The measured electron affinity of hydrogen is 0.75 eV.

Helium has no positive electron affinity: its atomic anion is unbound.

The electron affinity of lithium is 0.62 eV.

What is the electron affinity of beryllium? It is zero or negative, since the atom doesn't bind an extra electron.

The measured electron affinity of boron is 0.28 eV.

In the gas phase, carbon has an electron affinity of 1.26 eV as a free atom.

Nitrogen has no positive electron affinity: its atomic anion is unbound.

In the gas phase, oxygen has an electron affinity of 1.46 eV as a free atom.

What is the electron affinity of fluorine? It is 3.40 eV.

What is the electron affinity of neon? It is zero or negative, since the atom doesn't bind an extra electron.